First-principles data

HSE06 hybrid DFT gives C<sub>2</sub>CoN<sub>2</sub>S<sub>2</sub> [C2/m] a calculated band gap of 1.90 eV. As measured, C2CoN2S2 (C2/m) has a band gap of 3.2 eV (powder, diffuse reflectance). optPBE-vdW predicts that ZrPtSi [Pnma] has a calculated band gap of 0.00 eV. r2SCAN meta-GGA predicts that W2Ir5Pt [Amm2] has a calculated band gap of 0.00 eV. GW (G0W0 from r²SCAN) predicts that MnNa<sub>2</sub>Se<sub>4</sub>Si [P-4] ((100) biaxial strain, ε<sub>∥</sub> = +1%, ε<sub>⊥</sub> = 0) has a calculated band gap of 3.14 eV. DFT-LDA predicts that KLiO<sub>4</sub>W [I-4] has a calculated band gap of 4.75 eV. HSE06 hybrid DFT gives Ba<sub>5</sub>Ir<sub>4</sub>NaO<sub>18</sub> [P1] a calculated band gap of 1.01 eV. TASK gives O<sub>12</sub>SnV<sub>4</sub> [C2] a calculated band gap of 3.38 eV. r2SCAN meta-GGA predicts that the CoHO<sub>2</sub> (10-10) surface [R-3m] (4.1 Å thick film) has a calculated band gap of 0.00 eV. HSE06 hybrid DFT gives TlSn2MoF8 [P-1] a calculated band gap of 2.69 eV. HSE06 hybrid DFT predicts that C13H12O5 [P21] has a calculated band gap of 4.29 eV. r²SCAN+rVV10 predicts that La<sub>2</sub>NSb [P4/nmm] (remark: without spin-orbit coupling) has a calculated band gap of 0.00 eV. DFT (PBEsol) gives a (101)-oriented slab of BMg<sub>2</sub>Pd<sub>2</sub>Pt<sub>4</sub> (approximately 9 Å thick, {111} in cubic notation, with mercury replacing the outermost magnesium) a calculated band gap of 0.00 eV. HSE06 hybrid DFT gives Na3AgBr4 [Pm-3m] a calculated band gap of 2.68 eV. HSE06 hybrid DFT gives Cd<sub>3</sub>O<sub>10</sub>Se<sub>3</sub> [P2<sub>1</sub>] a calculated band gap of 4.97 eV. As measured, it has a band gap of 4.39 eV (298 K, UV-vis diffuse reflectance). HSE06 hybrid DFT predicts that As<sub>3</sub>BiLa<sub>2</sub>Ni<sub>4</sub> [P-4m2] has a calculated band gap of 0.00 eV. DD-r²SCANH with spin-orbit coupling gives RbLaSi(CN2)4 [I-4] a calculated band gap of 7.39 eV. HSE06 hybrid DFT gives Ga3AlO6 [P-1] a calculated band gap of 4.63 eV. As measured, Al0.5Ga1.5O3 (alloy, monoclinic beta, C2/m) has a band gap of 5.15 eV (film, XPS energy loss onset). DFT (PBEsol) predicts that Cu<sub>2</sub>HgSe<sub>3</sub>SnTe [Cm] ((010)-plane biaxial strain: -1%) has a calculated band gap of 0.00 eV. HISS+SOC predicts that SrYZn [P4/nmm] has a calculated band gap of 0.00 eV. DFT (PBEsol) gives Mg2AlNb6C3 [Cm] (remark: doubtful: it relaxed to a cell whose proportions differ from the given one's by over 8%) a calculated band gap of 0.00 eV. DFT (PBEsol) predicts that Mg4ZnO5 [I4/m] (+1.5% biaxial strain in the (100) plane, other dimensions held) has a calculated band gap of 3.06 eV. MS-B86bl gives In2GaAlP4 [I-4] a calculated band gap of 1.76 eV. In experiments on Al0.25Ga0.25In0.5P (alloy, F-43m), the band gap is 2.25 eV (disordered alloy, at direct-indirect crossover composition). r2SCAN meta-GGA predicts that Li<sub>2</sub>ScSe<sub>4</sub>Tm [P2/m] (remark: 4f levels left out) has a calculated band gap of 1.71 eV. HSE06 hybrid DFT gives NH<sub>4</sub>CH<sub>2</sub>NS<sub>2</sub> [Cc] a calculated band gap of 3.73 eV.